Calculated properties

RuNd3O7 (Amm2) by r²SCAN => hole mass (along b) 26 m_e, hole mass (along c) 34 m_e
Sr2NpTiO6 (C2/m) by r2SCAN+U => volume 14 Å³ per atom
lead metastannate (Imma) by r²SCAN => calculated band gap 2.2 eV [lab value: PbSnO3 (Fd-3m): band gap = 2.8 eV (powder, UV-vis diffuse reflectance)]
amorphous Hf25.9Ba11.1O63 by r2SCAN+rVV10 (remark: a learned potential made the glass) => harmonic heat capacity (100 K) 0.133 J/(g K), harmonic heat capacity (150 K) 0.186 J/(g K), harmonic heat capacity (200 K) 0.226 J/(g K), harmonic heat capacity (250 K) 0.255 J/(g K), harmonic heat capacity (300 K) 0.276 J/(g K), harmonic heat capacity (400 K) 0.302 J/(g K)
OsNiBi2O8 (P-1) by r2SCAN+U => nearest neighbours (Os–O) 1.85 Å, nearest neighbours (Ni–O) 1.92 Å, nearest neighbours (Bi–O) 2.15 Å
YLaTe6 (Amm2) by r2SCAN+rVV10 => bulk modulus 44 GPa
AlFe3Na4O8 (P1) by r2SCAN+U => electrons per atom (filled shells, Fe 3d) 5.7, band centre from the valence band top (filled shells, Fe 3d) -4.62 eV, electrons per atom (filled shells, Al 3p) 0.7, band centre from the valence band top (filled shells, Al 3p) -2.90 eV, electrons per atom (filled shells, O 2p) 5.2, band centre from the valence band top (filled shells, O 2p) -2.00 eV
Sn3Ba5 (I4/mcm), conduction electrons by HSE06+SOC => highest power factor over relaxation time (300 K) 5.0 ×10¹⁰ W/(m K² s), highest power factor over relaxation time (600 K) 9.6 ×10¹⁰ W/(m K² s), highest power factor over relaxation time (900 K) 10 ×10¹⁰ W/(m K² s)